| crystal | space group | system | theory | remark | result | experimental value |
|---|---|---|---|---|---|---|
| CsTlPo2 | I4/mcm | - | HSE06 with spin-orbit coupling | - | calculated band gap 0.00 eV | - |
| cobalt phosphosulfide | P213 | - | r2SCAN | - | net moment 0.00 μB/atom | - |
| RaGaSiH | P63mc | - | r2SCAN | - | net moment 0.00 μB/atom | - |
| magnesium hexafluorozirconate | P-31c | - | r²SCAN0 | - | volume 13.3 Å³/atom | - |
| La2Lu2Ni3O9 | C2/m | - | r2SCAN | - | largest atomic moment 1.61 μB; magnetisation 0.00 T; lead of parallel spins over the best other order -63.3 meV per magnetic atom | - |
| MgC2 | I4/mmm | (001) surface, 16.9 Å film | PET-OMAD-S (machine-learned potential) | - | surface energy 1.06 J/m2 | - |
| LiLuO2 | I41/amd | - | r²SCAN+rVV10 | - | volume 11.7 Å³/atom | - |
| CaBeTiPb2 | P4/nmm | (100) surface, 4.5 Å film | r2SCAN | - | density of states within about 0.2 eV of the Fermi level 0.591 states/eV per atom; spin polarisation near the Fermi level 42.17 %; largest spin moment on one atom 1.443 μB | - |
| bcc rubidium | - | at 4 GPa | PBEsol | doubtful | mean linear thermal expansion coefficient at 300 K 12.84 10⁻⁶/K; mean Grüneisen parameter at 300 K 0.647 | Rb (bcc, Im-3m) at ambient pressure: Grüneisen parameter = 1.48; Rb (body-centered cubic, Im-3m) at ambient pressure: linear thermal expansion coefficient = 90 10⁻⁶/K |
| scandium tantalate | I-4m2 | - | r2SCAN | doubtful | mean electron mass 0.52 m_e | - |
| Cs2NiO2 | R-3m | - | r2SCAN | - | energy of formation -1.26 eV/atom | - |
| HfSn(PO4)2 | C2 | no spin | PBE | - | density 4.10 g/cm³; cohesive energy 5.89 eV/atom | - |
| Li4BeN2 | R-3m | - | DD-r²SCANH | - | calculated band gap 3.97 eV | - |
| CsScCdPo3 | Cmcm | - | r²SCAN+rVV10 | - | density-of-states mass of the electrons 2.18 mₑ; electron mass in the lightest direction 0.32 mₑ; electron mass in the heaviest direction 13.58 mₑ; electrons' distance to the next band at their edge 0.11 eV; density-of-states mass of the holes 0.53 mₑ; hole mass in the lightest direction 0.14 mₑ | - |
| CsBrF | Pmma | - | r2SCAN | - | energy of formation -1.93 eV/atom | - |
| CrWO3 | R32 | - | r²SCAN+U | - | energy of formation -1.96 eV/atom | - |
| NdTiNbO6 | Pna21 | - | HSE06 | 4f levels left out | calculated least direct gap 4.57 eV | - |
| cubic SrF2 | Fm-3m | - | PBEsol | - | shear modulus (Hill average) 34.44 GPa; Young's modulus (Hill average) 89.37 GPa; elastic constant C11 125.5 GPa; elastic constant C12 47.58 GPa; elastic constant C44 31.73 GPa | shear modulus = 35 GPa (cubic, 293 K, polycrystal average from single-crystal data), Young's modulus = 90 GPa (cubic, polycrystal, 293 K, isotropic average from single-crystal data), C11 = 121.6 GPa (300 K, ultrasonic pulse-echo), C12 = 43.05 GPa (fluorite, single crystal, 300 K, ultrasonic), C44 = 31.28 GPa (fluorite, single crystal, 300 K, ultrasonic) |
| HfSiC2 | R3m | - | r2SCAN | doubtful | energy of formation -0.17 eV/atom | - |
| AcAlO3 | Pm-3m | - | an independent-particle absorption spectrum (r²SCAN, shifted to HSE06's gap) | - | photon energy at which absorption reaches 1 per μm 7.09 eV; electronic permittivity by independent particles 3.92; long-wave birefringence by independent particles 0.000; long-wave refractive index by independent particles 1.98; birefringence at 589 nm, if that lies below the direct gap 0.000; refractive index at 589 nm, if that lies below the direct gap 2.00 | - |
| CsCd2AsI2 | P-4m2 | - | HSE06 | - | calculated band gap 1.98 eV | - |
| MoBe4Si | F-43m | - | r2SCAN | - | energy of formation -0.01 eV/atom | - |
| Fe(O2)F6 | P-1 | - | r²SCAN+rVV10 | - | largest atomic moment 2.28 μB; magnetisation 0.11 T; lead of parallel spins over the best other order -8 meV per magnetic atom | - |
| BaHfTe4 | C2/m | - | r²SCAN+rVV10 | - | energy of formation -1.05 eV/atom | - |